r²SCAN+rVV10 predicts that La<sub>5</sub>Ge<sub>2</sub>Sb<sub>2</sub> (Cmce) has an average volume per atom of 31.1 Å3/atom.

r²SCAN+rVV10 shifted to the HSE06 gap predicts that NdSrCsBr<sub>6</sub> (P-31c) (remark: 4f levels left out) has an E<sub>onset</sub> (direct absorption, α = 1/μm) of 5.70 eV, a calculated E<sub>onset</sub> − E<sub>g</sub> of 0.02 eV, an E<sub>onset</sub> (direct absorption, α = 10/μm) of 5.75 eV, a coefficient of direct absorption for 589 nm light of 0.00 per μm and a theoretical maximum power conversion efficiency of a 0.5 μm thick solar cell from direct absorption of 0.0 %.

HSE06 predicts that InLaSr<sub>2</sub>Te<sub>4</sub> (P2/m) has a calculated min. direct gap of 0.99 eV, a calculated E<sub>g</sub>^SOC of 0.35 eV and a calculated min. direct gap (incl. SOC) of 0.96 eV.

r²SCAN+rVV10 gives SbBSeS<sub>3</sub> (P-1) a ΔE<sub>f</sub> of -0.30 eV atom⁻¹.

r2SCAN predicts that AlLi<sub>4</sub>SbO<sub>6</sub> (C2) has a ΔE<sub>f</sub> of -2.35 eV atom⁻¹.

r²SCAN+rVV10 gives a random alloy of Zn0.375Cd0.625Te (P63mc) a heat of mixing of 9.4 meV atom⁻¹, a mixing enthalpy interaction parameter of 0.081 eV per shared site, a D<sub>calc</sub> of 5.76 g/cm^3 and a departure of the cell volume from Vegard's law (positive if larger) of -0.2 %.

r2SCAN gives Eu2PdH4 (Pnma) an average volume per atom of 13.6 Å3/atom. Measurements on it find a volume of 13.93 Å³/atom (diffraction).

r2SCAN predicts that Bi<sub>2</sub>AgO<sub>3</sub>F (P2<sub>1</sub>/m) has a unit-cell parameter a of 7.695 Å, a b lattice parameter of 3.553 Å and a unit-cell parameter c of 8.590 Å.